When RhBO3 (No. 176) is calculated with Boltzmann equation in r²SCAN, the wave-like tunneling fraction of the lattice thermal conductivity at 300 K from the Boltzmann transport equation with r2SCAN is 0.00 %, the max-to-min anisotropy ratio of the phonon thermal conductivity at 300 K from r²SCAN BTE calculations is 1.80, the κ_lat along the lowest-conductivity axis (T = 300 K, BTE, r²SCAN) is 47.66 W/mK, the ⟨Γ/ω⟩ (phonon BTE, r2SCAN, 300 K) is 0.50 % and the Tr(κL)/3 at 300 K from DFT (r2SCAN) and the Boltzmann transport equation is 60.42 W/mK.

We ran Boltzmann equation in r²SCAN on calcite-type ScBO3 (R-3c) and found that its wave-like tunneling fraction of the lattice thermal conductivity at 300 K from the Boltzmann transport equation with r2SCAN is 2.30 %, its max-to-min anisotropy ratio of the phonon thermal conductivity at 300 K from r²SCAN BTE calculations is 1.07, its κ_lat along the lowest-conductivity axis (T = 300 K, BTE, r²SCAN) is 17.15 W/mK, its ⟨Γ/ω⟩ (phonon BTE, r2SCAN, 300 K) is 1.09 %, its Tr(κL)/3 at 300 K from DFT (r2SCAN) and the Boltzmann transport equation is 17.93 W/mK and its r2SCAN orientationally averaged lattice thermal conductivity κ_lat for 20 nm grains at 300 K is 7.47 W/mK. Measurements on it find a thermal conductivity of 23 W/(m K) (along c, 300 K, absolute steady-state longitudinal heat flow).